| formula | symmetry | case | theory | volume [Å³/atom] | experiment |
|---|---|---|---|---|---|
| Cu4HfLi | F-43m | - | BEEF-vdW | 14.3 | - |
| NH4In4Br5 | Cmm2 | - | r2SCAN+rVV10 | 23.2 | - |
| C10H14O3S2 | P21 | - | r2SCAN+rVV10 | 9.3 | - |
| Sn3GaPd | C2/m | - | DFT (r2SCAN) | 23.2 | - |
| MoZrHfO6 | Cm | - | DFT (r2SCAN) | 11.2 | - |
| Rh2Ru | P-3m1 | - | SCAN | 13.5 | - |
| LaSc2O4 | Fd-3m | - | DFT (r2SCAN) | 14.3 | - |
| CdCuP | F-43m | - | DFT (r2SCAN) | 17.1 | - |
| RbMn(PO4)2 | P-1 | - | r2SCAN+U | 13.8 | - |
| MoH2F8 | P1 | - | r2SCAN+rVV10 | 12.2 | - |
| Nb2Ti3 | I4/mmm | - | DFT (r2SCAN) | 17.8 | - |
| Al2GaBN4 | I-4 | ε_biax = -2% in the (001) plane | AM05 | 9.2 | - |
| CdMg4Te5 | P3m1 | - | r2SCAN+rVV10 | 33.7 | - |
| Rb2Tl2Se2S | C2/m | - | r2SCAN+rVV10 | 34.3 | - |
| CaNiH4 | Cmcm | - | DFT (r2SCAN) | 8.5 | - |
| Ir4Ru3Fe | C2/m | - | DFT (r2SCAN) | 13.8 | - |
| ullmannite-type IrSbSe | - | - | r2SCAN+D4 | 19.9 | - |
| Ti3W | P21/m | - | DFT (r2SCAN) | 16.8 | - |
| Mg2Ge2As3P | C2 | - | DFT (r2SCAN) | 24.0 | - |
| AgAuSc2O4 | P-6m2 | - | DFT (r2SCAN) | 13.8 | - |
| Zr2US6 | P-31m | - | r2SCAN+rVV10 | 24.4 | - |
| In4NSb3 | Pmm2 | - | DFT (r2SCAN) | 29.1 | - |
| V2TiSiC4 | P3m1 | - | DFT (LDA) | 11.2 | - |
| W2AgLaO8 | I-4 | +0.5% [110] uniaxial strain | DFT (PBEsol) | 13.7 | - |
| IrPdCs2O4 | Amm2 | - | DFT (r2SCAN) | 24.5 | - |
| B4NPAs2 | Pm | - | DFT (PBEsol) | 10.9 | - |
| InRu2Nb | Fm-3m | - | rev-vdW-DF2 | 16.2 | - |
| ZnAgCaSi2 | I-4m2 | - | DFT (r2SCAN) | 18.4 | - |
| InPt6Pd2 | Imm2 | ε_biax = +2.25% in the (100) plane | hybrid DFT (HSE06) | 15.6 | - |
| Al2Ga5As3Sb4 | R3m | - | DFT (PBEsol) | 26.2 | - |
| AlLa2Te | Cmcm | - | r2SCAN+rVV10 | 32.1 | - |
| TaSi2 | Fddd | - | r2SCAN+D3(BJ)+SOC | 14.3 | TaSi2 (P6422): volume = 14.47 Å³/atom (diffraction) |